{"formula": "MgZnCd2Te4", "sg": "Cm", "case": "+3% (010) biaxial strain, out-of-plane dimension fixed", "xc": "evGW0@PBEsol", "computed Eg [eV]": 1.62}
{"formula": "LiRhS2", "sg": "P-3m1", "xc": "HSE06", "computed Eg [eV]": 1.96}
{"formula": "Ti3NO2", "sg": "P-3m1", "xc": "PBEsol+DMFT", "computed Eg [eV]": 0.00}
{"formula": "La4Al3Si", "sg": "Pmm2", "xc": "r2SCAN", "computed Eg [eV]": 0.00}
{"formula": "arsenopyrite-type iridium pernitride", "xc": "r2SCAN", "computed Eg [eV]": 0.50}
{"formula": "TlPS3(110) surface", "sg": "Immm", "case": "d_slab = 15.4 Å", "xc": "HSE06", "computed Eg [eV]": 2.93}
{"formula": "ZrSeS", "sg": "P-4m2", "xc": "r2SCAN", "computed Eg [eV]": 0.39, "lab value": "ZrSeS (P-3m1): band gap = 1.46 eV (single crystal, n-type, approximate)"}
{"formula": "CaLa2SnC", "sg": "P4/mmm", "xc": "HSE12s", "computed Eg [eV]": 0.00}
{"formula": "MgY3N", "sg": "Pmmm", "xc": "HSE12s", "computed Eg [eV]": 0.00}
{"formula": "CuIn2AsSe2", "sg": "I-4m2", "xc": "HSE06", "computed Eg [eV]": 0.52}
{"formula": "CrRu5", "sg": "P4/mmm", "xc": "LAK", "computed Eg [eV]": 0.00}
{"formula": "AuAlTe2", "sg": "I-42d", "xc": "Hartree-Fock", "computed Eg [eV]": 6.93}
{"formula": "Na3AmCl6", "sg": "R3", "xc": "HSE06", "computed Eg [eV]": 3.09}
{"formula": "Rb2TcCl5F", "sg": "I4mm", "xc": "HSE06", "computed Eg [eV]": 3.32}
{"formula": "LiMoF4", "sg": "P21/c", "xc": "HSE06", "computed Eg [eV]": 3.99}
{"formula": "K3YTe2O9", "sg": "P63/mmc", "xc": "r2SCAN", "computed Eg [eV]": 3.47}
{"formula": "Nb3Br7Cl", "sg": "P3m1", "xc": "HSE06", "computed Eg [eV]": 1.18}
{"formula": "Ge2MnTe4", "sg": "R-3m", "case": "+1% biaxial strain in the (0001) plane", "xc": "rev-vdW-DF2", "computed Eg [eV]": 0.00}
{"formula": "Co3OF5", "sg": "P2_1", "xc": "HSE06", "computed Eg [eV]": 2.73}
{"formula": "Sc3Mg2Hf", "sg": "P4/mmm", "xc": "r2SCAN", "computed Eg [eV]": 0.00}
{"formula": "K2Mn2Br7", "sg": "P-1", "xc": "HSE06", "computed Eg [eV]": 0.38}
{"formula": "LBO (lithium triborate)", "case": "r2SCAN-optimized structure", "xc": "CAM-B3LYP", "computed Eg [eV]": 11.61, "lab value": "band gap = 7.75 eV (298 K, direct)"}
{"formula": "Ni0.625Mg0.375TiO3", "sg": "R-3", "case": "chemically disordered alloy", "xc": "HSE06", "computed Eg [eV]": 4.38}
{"formula": "Cd(XeF2)(BF4)2", "sg": "P2_1/c", "xc": "HSE06", "computed Eg [eV]": 4.91}
{"formula": "TiRhCuSn(110) surface", "sg": "F-43m", "case": "d_slab = 6.6 Å", "xc": "HSE06", "computed Eg [eV]": 0.00}
{"formula": "BaAu2SiSe4", "sg": "I222", "xc": "TM", "computed Eg [eV]": 0.92}
{"formula": "Na3Dy3PaS8", "sg": "R-3m", "xc": "HSE06", "remark": "4f levels left out", "computed Eg [eV]": 1.72}
{"formula": "Ba2AlSiP", "sg": "P2_1/m", "xc": "HSE06", "computed Eg [eV]": 0.64}
{"formula": "ferric phosphate", "sg": "Cmcm", "xc": "HSE06", "computed Eg [eV]": 3.39}
{"formula": "NaVCl6", "sg": "R-3", "xc": "HSE06", "computed Eg [eV]": 1.97}
{"formula": "CdZnSSe", "sg": "R3m", "xc": "PBEsol", "computed Eg [eV]": 1.06, "lab value": "Cd0.5Zn0.5S0.5Se0.5 (wurtzite, P63mc): band gap = 2.45 eV (film, 300 K, optical transmission)"}
{"formula": "CaZn3Se3Te", "sg": "R3m", "xc": "r2SCAN", "computed Eg [eV]": 1.21}